{"compound": "CsNaSe", "space_group": "P4/nmm", "method": "r2SCAN+rVV10", "rms displacement at 298 K (Cs, c) [Å]": 0.156, "rms displacement at 298 K (Cs, perpendicular to c) [Å]": 0.158, "rms displacement at 298 K (Na, c) [Å]": 0.152, "rms displacement at 298 K (Na, perpendicular to c) [Å]": 0.141, "rms displacement at 298 K (Se, c) [Å]": 0.140, "rms displacement at 298 K (Se, perpendicular to c) [Å]": 0.126}
{"compound": "Cd1 Cu1 F6 Rb2", "space_group": "Cmmm", "method": "r2SCAN+U", "quadrupole coupling size (Cu) [MHz]": 151, "highest NQR line (Cu) [MHz]": 76.3, "field gradient Vzz (Cd) [×10²¹ V/m²]": 4.79, "field gradient's asymmetry (Cd)": 0.09}
{"compound": "Al2 In1 Sc1", "space_group": "P4/mmm", "method": "r²SCAN", "nearest neighbours (In–Al) [Å]": 2.98, "nearest neighbours (Sc–Al) [Å]": 2.98}
{"compound": "double perovskite Pb2MgTeO6", "space_group": "R-3", "experiment": "Pb2MgTeO6 (Fm-3m): volume 12.79 Å³/atom (diffraction)", "method": "r²SCAN", "volume [Å³/atom]": 12.8}
{"compound": "Co2 Fe1 Ni2 Pt5(110)", "space_group": "P4/mmm", "system": "7.6 Å thick film", "method": "HSE06", "remark": "doubtful: the cells may be in different spin or electronic states, so their differences needn't come from the stated change", "net moment [μB/atom]": 1.19}
{"compound": "Ag1 Ti2", "space_group": "I4/mmm", "method": "GAM", "lowest optical phonon at the zone centre (negative if imaginary) [cm⁻¹]": 133.9}
{"compound": "Pb7 Si1", "space_group": "R3m", "method": "LDA", "density of states within about 0.2 eV of the Fermi level [states/eV per atom]": 0.201, "shear modulus (Hill average) [GPa]": 16.14, "Young's modulus (Hill average) [GPa]": 42.45, "elastic constant C11 [GPa]": 62.01, "elastic constant C12 [GPa]": 27.11, "elastic constant C13 [GPa]": 25.00}
{"compound": "KSbTe2", "space_group": "C2/c", "method": "AM05", "remark": "doubtful: it includes the strain energy of another functional's geometry", "energy of formation [eV/atom]": -0.47}
{"compound": "C4H7Al3FN2O12P3", "space_group": "P-1", "method": "r2SCAN+rVV10", "shear modulus [GPa]": 17.9, "Young's modulus [GPa]": 45.4, "Poisson ratio": 0.27, "density [g/cm³]": 2.08, "hydrostatic bulk modulus [GPa]": 27.1, "universal anisotropy index": 1.4}
{"compound": "Au2 Ba1 Sn1 Te4", "space_group": "I222", "method": "r²SCAN", "energy of formation [eV/atom]": -0.65}
{"compound": "Co3 Ir1 P4 Ti4", "space_group": "P-43m", "method": "mBJ", "median energy of the optical transitions [eV]": 3.470}
{"compound": "Ag4 Al2 Zn3", "space_group": "P-1", "method": "r²SCAN", "net moment [μB/atom]": 0.00}
{"compound": "C2H6O6S2Zn", "space_group": "Cc", "method": "HSE06", "calculated band gap [eV]": 5.46}
{"compound": "Hf2Ti2S5Se3", "space_group": "P3m1", "method": "LC-ωPBE", "calculated widest gap near the Fermi level [eV]": 4.817, "calculated gap between filled and empty levels [eV]": 4.817}
{"compound": "Mo3 Ru1", "space_group": "Pm-3n", "system": "neutral missing ruthenium atom, Ru-rich environment, 32 atoms per supercell", "method": "PET-OMat-S (machine-learned potential)", "defect formation energy [eV]": 2.65}
{"compound": "BiCuOSe", "space_group": "P4/nmm", "experiment": "density 8.9 g/cm³ (298 K, theoretical density from cell)", "method": "r²SCAN", "energy above hull [meV/atom]": 0.0, "cohesive energy [eV/atom]": 3.61, "density [g/cm³]": 8.81, "formation energy with spin-orbit coupling [eV/atom]": -0.616}